DFT results

PBEsol predicts that GaB$_{2}$P$_{3}$ [P3m1, no. 156] has a lattice parameter a of 3.391 Å, a unit-cell edge length c of 8.515 Å, a density of 3.608 g/cm³ and a mean NN distance of 2.018 Å.
PBEsol gives m-lanthanum niobate a lattice parameter a of 7.238 Å, a b of 11.41 Å, a unit-cell edge length c of 5.151 Å, a density of 6.043 g/cm³, a mean NN distance of 1.974 Å and an angle β between the conventional lattice vectors a and c of 130.1 degrees. Experiment gives it a = 5.558, b = 11.529, c = 5.201 Å (monoclinic fergusonite, 300 K, I2/a setting, powder XRD, on the paper's own axes) and a density of 5.906 g/cm³ (monoclinic, powder, X-ray density, XRD unit cell).
PBEsol predicts that CrB-type nickel monoboride has a lattice parameter a of 2.892 Å, a b of 7.306 Å, a unit-cell edge length c of 2.968 Å, a density of 7.361 g/cm³ and a mean NN distance of 1.935 Å. Experimentally, NiB (Cmcm) has a = 2.925, b = 7.396, c = 2.966 Å (diffraction, on the paper's own axes) and a density of 7.13 g/cm³ (CrB type).
PBEsol predicts that hexagonal lanthanum oxide (+0.5% axial strain in the [11$\bar{2}$0] direction) has a lattice parameter a of 3.901 Å, a unit-cell edge length c of 6.028 Å, a density of 6.783 g/cm³, a mean NN distance of 2.415 Å, a min. O–1NN distance of 2.349 Å and a longest O–neighbour distance in the first coordination sphere of 2.708 Å. As measured, unstrained La2O3 (P-3m1) has a density of 6500 kg/m³. As measured, unstrained La2O3 (hexagonal, P-3m1) has a = 3.938, c = 6.142 Å.
PBE predicts that Ga substituting for Si (Ga$_{Si}$) (site 1 of 2) in NbTi$_{3}$Si$_{2}$Ge$_{2}$ [Pm, no. 6] (1 of 8 replaced) has a lattice parameter a of 4.567 Å, a b of 3.640 Å, a unit-cell edge length c of 7.602 Å, a doped-site bond distance d$_{avg}$, averaged over the 12 nearest neighbours of 2.848 Å and a per-atom volume change ΔV/V$_{0}$ of 0.264 %.
PBEsol predicts that GaAlAs$_{2}$ [P3m1, no. 156] has a lattice parameter a of 4.011 Å, a unit-cell edge length c of 6.600 Å, a density of 4.452 g/cm³, a mean NN distance of 2.460 Å, a min. As–1NN distance of 2.455 Å and a longest As–neighbour distance in the first coordination sphere of 2.471 Å.
PBEsol predicts that gamma-vanadium dihydride has a lattice parameter a of 4.164 Å, a density of 4.872 g/cm³, a mean NN distance of 1.803 Å, a min. H–1NN distance of 1.803 Å and a longest H–neighbour distance in the first coordination sphere of 1.803 Å. In experiments on it, a = 4.24 Å (γ, fcc dihydride) and the density is 4.55 g/cm³.
PBEsol predicts that InAl$_{2}$P$_{3}$ [I$\bar{4}$m2, no. 119] has a lattice parameter a of 3.960 Å, a unit-cell edge length c of 16.81 Å, a density of 3.297 g/cm³ and a mean NN distance of 2.401 Å.
r2SCAN gives osmium disulfide [Pnnm, no. 58] a lattice parameter a of 4.559 Å, a b of 5.659 Å, a unit-cell edge length c of 3.624 Å, a density of 9.034 g/cm³, a mean NN distance of 2.325 Å and a minimum nearest-neighbour distance of 2.318 Å. Experiment gives OsS2 (cubic, Pa-3) a density of 9.47 g/cm³.
PBEsol gives LiScS$_{2}$ [R$\bar{3}$m, no. 166] a lattice parameter a of 3.646 Å, a unit-cell edge length c of 17.98 Å, a density of 2.792 g/cm³, a mean NN distance of 2.571 Å, a min. S–1NN distance of 2.557 Å and a longest S–neighbour distance in the first coordination sphere of 2.611 Å. Experimentally, LiScS2 (R-3m) has a = 3.687, c = 18.318 Å (α-NaFeO2 type).
PBEsol predicts that CrMnTe$_{2}$ [P$\bar{3}$m1, no. 164] has a lattice parameter a of 4.086 Å, a unit-cell edge length c of 5.799 Å, a density of 7.171 g/cm³, a mean NN distance of 2.761 Å and a minimum nearest-neighbour distance of 2.752 Å.
PBEsol predicts that SrCdSbF [P4/nmm, no. 129] has a lattice parameter a of 4.421 Å, a unit-cell edge length c of 9.365 Å, a density of 6.182 g/cm³ and a mean NN distance of 2.710 Å.